## TaCeSbO [P4/nmm, no. 129]
r²SCAN results
remark: doubtful: the cell isn't fully relaxed
formation enthalpy: -1.85 eV atom⁻¹

## AgCsBr2 [Cmcm, no. 63], (021) slab, Br-terminated, with Ag beneath
r2SCAN+rVV10 results
occupied surface-state energy relative to the VBM: 0.18 eV
isotropic part of the surface stress tensor (positive for tension): -0.1 N/m

## Ca3SiO [Pm-3m, no. 221]
SCAN results
mean atomic volume: 20.7 Å³/atom
experiment: Ca3SiO (Pnma): volume 20.98 Å³/atom (diffraction)

## In3ScF6 [Fmmm, no. 69]
r²SCAN results
electron effective mass for density of states calculations: 1.1 m₀
Nc at 300 K: 3.1e+19 per cm³
splitting between the lowest and second-lowest conduction bands: 1.84 eV
hole eff. mass: 2.0 m₀
hole DOS effective mass: 6.3 m₀
Nv at 300 K: 4e+20 per cm³

## L11 CuNi
r2SCAN + spin-orbit coupling results
orbital moment per Ni atom (M ∥ c): 0.042 μ_B
orbital moment μL of Ni for spins parallel to the a axis: 0.032 μ_B

## Zn2Y7H10 [I4/mmm, no. 139]
GGA-PBEsol results
formation enthalpy: -0.70 eV atom⁻¹

## HfCoNiSn [F-43m]
r²SCAN results
dip position in the reflection spectrum: 620 nm
dip reflectance: 40 %

## Re5Pr12C15 [P-62m, no. 189]
r²SCAN results
density of states at the Fermi level with spin-orbit coupling: 0.21 per eV per atom

## AgPt2Sc [P4/mmm, no. 123]
PET-OMAD-S (machine-learned potential) results
lowest zone-centre optic mode frequency (negative when imaginary): 96.61 cm-1

## V2AlO4 [Imma, no. 74]
r2SCAN+U results
compression modulus: 199 GPa

## CdAl2GeP4 [I-42m], temperature: 300, mass of: Ge, mass: 28.1
Boltzmann equation in r2SCAN, with Ge's mass set to 28.1 results
relative coherence contribution to the lattice thermal conductivity at 300 K (BTE, r2SCAN, one element's mass changed): 0.47 %
four-phonon contribution to the total scattering rate of heat-carrying phonons at 300 K with one element's mass modified (BTE, r2SCAN): 7.2 %
Λ50 at 300 K (phonon BTE, r2SCAN, mass of one element changed): 360.3 nm
lattice thermal conductivity along the a axis at 300 K from the Boltzmann transport equation in r2SCAN with the atomic mass of one element changed: 21.82 W/(m K)
r2SCAN lattice thermal conductivity κ_lat in the b direction at 300 K from the Boltzmann transport equation with one element's mass altered: 21.82 W/(m K)
c-axis lattice thermal conductivity at 300 K from the Boltzmann transport equation in r2SCAN with the atomic mass of one element altered: 20.81 W/(m K)

## cubic tantalum nitride (100) on top of orthorhombic calcium zirconate (100)
r2SCAN+rVV10 results
remark: this method failed a lab check: work of separation
separation work: 2.38 J/m2